Simulation summary

DFT (r2SCAN) predicts that Ba₂O₃H₂ (C2/m, no. 12) has an abs(C_Q) for H of 0.200 MHz and a highest NQR transition frequency for H of 0.151 MHz.
DFT (r2SCAN) gives P in place of Si at the interface of Ti(0001) on 4H-SiC(0001) (3.05×10¹⁴ per cm²) (remark: the reference site may not be converged; a lone dopant may differ; an idealized interface; this method failed its lab check on Si and Ge) a difference in dopant formation energy, interface minus bulk 4H-SiC of -1.61 eV.
r2SCAN + spin-orbit coupling predicts that V₂NbSe₄ (C2/m, no. 12) has a MAE/V of 0.48 MJ/m³ and an anisotropy energy E_ani of 0.14 meV per magnetic atom.
DFT (r2SCAN) gives Bi₂Co₂Zr₅ (Cmce, no. 64) a principal EFG component V_zz at the Co site of -2.19 ×10²¹ V/m², a η_Q(Co) of 0.10, an abs(C_Q) for Co of 22.3 MHz, a highest NQR transition frequency for Co of 4.77 MHz, a principal EFG component V_zz at the Bi site of 21.4 ×10²¹ V/m² and a η_Q(Bi) of 0.61.
hybrid DFT (HSE06) predicts that Be₂Te₇Cl₆ (Pnnm, no. 58) has a theoretical energy band gap of 1.8 eV.
DFT (r2SCAN) predicts that PtSi on a Si(110) substrate, with interfacial Hf has an interfacial energy of 0.39 J/m².
HSE12s predicts that Cu₃AsSe₃S (R3m, no. 160) (under an applied pressure of 2 GPa) has a theoretical energy band gap of 0.0 eV.
DFT (r2SCAN) gives Rh2PtInB (P4/mmm) a real part of the dielectric function at 633 nm of 4.0 and an imaginary part of the dielectric function at 633 nm of 30.
r2SCAN with HSE06 band edges predicts that a Sb atom occupying a Sn lattice site in SnZn₂SiAs₄ (I4̄, no. 82) has a ZPL (h⁺ capture at q = 0) of 1.05 eV, a reorganization energy for hole capture by the q = 0 defect of 0.17 eV, an average phonon energy for hole capture in charge state 0 of 26 meV, a lower limit on the Huang–Rhys factor for hole capture by a center of charge 0 of 6.6, a crossing-point barrier for nonradiative multiphonon hole capture by the center in charge state 0 of 1.14 eV and a vertical emission energy for radiative hole capture by the 0 state of 0.88 eV.
DFT (r2SCAN) predicts that VCr2Si (P42/mmc) has a rigidity modulus of 157 GPa, a Young's modulus of 360 GPa, a Poisson coefficient of 0.15, a density ρ of 6.48 g cm⁻³ and an elastic anisotropy (universal index) of 0.07.
r2SCAN+rVV10 gives InAgSiSe₄ (1 0 1) (I4̄, no. 82) a surface formation energy of 0.5 J/m².
DFT (r2SCAN) predicts that Ir₄RuMn (Pmmm, no. 47) has an atomic volume of 14 A^3/atom.
DFT (r2SCAN) predicts that LaTlO (P4/nmm, no. 129) has a DOS(E_F) of 0.43 per eV per atom.
HSE06 + spin-orbit coupling predicts that holes in C40 CrSi2 (P6222) has a thermoelectric power at 600 K and a carrier density of 1e+18 cm⁻³ of 723 μV/K, a thermoelectric power at 600 K and a carrier density of 1e+19 cm⁻³ of 524 μV/K, a thermoelectric power at 600 K and a carrier density of 1e+20 cm⁻³ of 329 μV/K and a thermoelectric power at 600 K and a carrier density of 1e+21 cm⁻³ of 153 μV/K.
r2SCAN+rVV10 with HSE06 band edges predicts that a N atom occupying a Se lattice site in DyTlSe₂ (R3̄m, no. 166) (optimal growth conditions for forming the defect) has an energy of defect formation with the Fermi level at the gap centre of 0.77 eV.
DFT (r2SCAN) gives Al₄GaAgS₈ (P4̄2m, no. 111) a static relative permittivity of 7.
DFT (r2SCAN) gives a C atom occupying an O lattice site adjacent to a S atom occupying an O lattice site in α-quartz silicon dioxide (P3₂21, no. 154) (remark: the host may rearrange around C_O–S_O(+2)) a (2+/+) double donor level above the valence band of 0.93 eV.
DFT (r2SCAN) gives Zn₂Au₂Y₂LaSi₄ (Immm, no. 71) a R(450 nm) of 48 %, a R(550 nm) of 48 %, a R(633 nm) of 48 % and a R(650 nm) of 48 %.
LC-ωPBE predicts that a neutral vacant Pd site in Ag₂PdF₅ (P1̄, no. 2) (32-atom supercell) has a theoretical energy separation between the highest filled and lowest empty states of 4.927 eV, a total spin magnetic moment of the cell of 0.000 Bohr magnetons and a max. atomic spin moment m_s of 0.716 Bohr magnetons.
r2SCAN + spin-orbit coupling predicts that IrGa3 (P42/mnm) (remark: The undoped crystal's own electrons and holes change the coefficient by 10 μV/K or more up to 10²⁰ per cm³ at 300 K, up to 10²⁰ at 600 K and up to 10²¹ at 900 K, and the second set's often at heavier doping and lower temperature too. Those values, of which some even have their sign reversed, hang on the gap, and on giving electrons and holes the same relaxation time. HSE06 gives these bands no gap) has a Seebeck coefficient α at 300 K without doping of 27 μV/K, a Seebeck coefficient α at 600 K without doping of 10 μV/K and a Seebeck coefficient α at 900 K without doping of -38 μV/K.
DFT (r2SCAN) predicts that Zn₆PdNi₅ (Cmmm, no. 65) has a nearest-neighbour Ni–Zn distance of 2.47 Å and a nearest-neighbour Pd–Zn distance of 2.55 Å.
r2SCAN+rVV10 predicts that gamma-gallium(II) selenide (0001) (R3m, no. 160) (top layer Se, then Ga, from the bulk band edges) has a surface ionization potential of 5.3 eV. As measured, GaSe (P-6m2) has a surface ionisation energy of 5.4 eV (ultraviolet photoemission in ultrahigh vacuum).
DFT (r2SCAN) gives copper germanate (R3̄, no. 148) a DOS effective mass m_d* of the conduction band of 5.4 mₑ, a N_c at 300 K of 3.1e+20 cm^-3, a spacing of the two lowest conduction bands in the spin channel of the CBM of 0.00 eV, a hole effective mass m_p* of 27 mₑ, an effective hole mass for density of states calculations of 12 mₑ and an effective valence band density of states (300 K) of 1.1e+21 cm^-3.
DFT (r2SCAN) gives CaAgBiS3 (P21/m) a theoretical energy band gap of 1.6 eV.